We ran MACE-MPA-0 (machine-learned potential) on the point defect Ge_Sn^{0} (next to 2 Ge and 2 Si) in Sn3Si3Ge10 [Imm2] (32-atom cell, from the pure elements) and found that its E_f is -0.1 eV.
When Bi2O2Se [I4/mmm] (-0.8% uniaxial strain along [001]) is calculated with GW (G0W0@PBE), the calculated band gap is 1.1 eV.
We ran WC on Cr6SiAs [Pm-3] (remark: doubtful) and found that its density of states N(E) averaged over approximately E_F ± 0.2 eV is 0.728 states/eV per atom.
We ran derived from perturbation theory for the dielectric response (r2SCAN) on TbBiTe3 [R3m] and found that its maximum principal refractive index n_max is 3.83 and its ⟨Z*⟩(Bi) is 4.48 e.
When NbSBr [I-4m2] is calculated with r2SCAN+rVV10, the heat of formation is -1.2 eV/atom.
We ran PET-OMat-S (machine-learned potential) on CoCuIn2 [Fm-3m] and found that its heat of formation is 0.1 eV/atom.
We ran r²SCAN on Cu3Zn(OH)6Cl2 [R-3m] (remark: the magnetic order is undecided) and found that its maximum local moment m_max is 0.68 Bohr magnetons, its magnetisation μ_0M is 0.00 T and its FM stabilisation energy against the most favourable competing order is -26 meV per magnetic atom.
We ran GGA-PBE on La3Al2Si2O5 [Cmmm] and found that its mean atomic volume is 14 Å³ per atom.
We ran MACE-MPA-0 (machine-learned potential) on Ru2GeTa [P4/mmm] (remark: doubtful: the cell is unstable against strain in DFT) and found that its bulk modulus B_0 is 250 GPa.
When RbAg3Cl4 [Pm-3m] is calculated with DFT-LDA (remark: doubtful: the cell and its end members may not have kept one structure), the mixing energy relative to RbCl and AgCl in the Fm-3m structure is 149.1 meV/atom.
When C-type AlP3O9 (compare: mixture) is calculated with RPBE against the same mixture, the RPBE energy relative to the mixture of competing phases is -52 meV/atom.
When parascandolaite (KMgF3) (+2.4% biaxial strain in the (001) plane) is calculated with PET-OMAD-S (machine-learned potential), the mean atomic volume is 13 Å³ per atom. Measurements on unstrained KMgF3 (Pm-3m) find a volume of 12.67 Å³/atom (diffraction).
We ran BLYP on the point defect v_Ba^{0} (site 2 of 2) in 4H-BaMnO3 (40-atom cell) (remark: not the ground state) and found that its net spin magnetic moment per cell is 22 Bohr magnetons and its largest on-site spin moment is 2.551 Bohr magnetons.
We ran GGA-PBE on NaInS2 [R-3m] and found that its heat of formation is -0.9 eV/atom.
When AlBNP [P3m1] is calculated with GGA-PBEsol, the elastic Debye temperature θ_D is 904.0 K.
When RbSiH3 [P2_1/m] is calculated with the RPA on the volume (on PBE's orbitals), the RPA equilibrium volume is 17.95 Å³ per atom.
When Tl2SrP4O12 [I-4] is calculated with r²SCAN, the heat of formation is -2.4 eV/atom.
We ran GGA-PBE on CsPrCdTe3 [Cmcm] (remark: 4f levels left out) and found that its calculated minimum direct band gap is 1.53 eV.
We ran r²SCAN on GdAgIn [P-62m] and found that its density is 8.90 g cm⁻³, its cohesive energy per atom is 3.56 eV/atom and its electronic DOS g(E_F) is 0.47 per eV per atom.
When BiInS3 [Pnma] is calculated with the RPA on formation and cohesion (on PBEsol's orbitals), the E_f (RPA) is -0.57 eV/atom and the E_coh (RPA) is 3.15 eV/atom.
We ran PBEsol, harmonic on Re3SnAs6 [I4/mmm] (element: Sn) and found that its PBEsol frequency of the lowest zone-center optical mode (imaginary given as negative) is 84 1/cm, its highest Γ-point phonon frequency without LO-TO splitting (PBEsol) is 278 1/cm, its lowest cell-doubling zone-boundary phonon frequency from PBEsol (imaginary frequencies given as negative) is 68 1/cm, its largest imaginary phonon frequency from PBEsol (shown as negative, 0 if none) is 0 1/cm, its PBEsol highest phonon frequency ω_max is 283 1/cm and its average phonon frequency (PBEsol) is 186 1/cm.
When AlB2-type HfB2 [P6/mmm] is calculated with r²SCAN, the density of states N(E) averaged over approximately E_F ± 0.4 eV is 0.085 states/eV per atom.
When BaSrTi2O6 [P4/mmm] (+1.2% biaxial strain in the (100) plane) is calculated with GGA-PBEsol, the lowest zone-center optical phonon frequency (negative if imaginary) is -192.6 1/cm, the average high-frequency dielectric constant is 6.590 and the orientationally averaged refractive index in the long-wavelength limit is 2.567. Measurements on Ba0.5Sr0.5TiO3 (alloy, Pm-3m) find an electronic permittivity of 5.48 (298 K, square of refractive index, film deposited at 50% OMR, refractive index squared) and a refractive index of 2.37 (film, at 600 nm, 298 K).
When Pd2GaSi [Fm-3m] is calculated with r2SCAN with the coupling to phonons, the r2SCAN Sommerfeld coefficient is 5.25 mJ/(mol K²).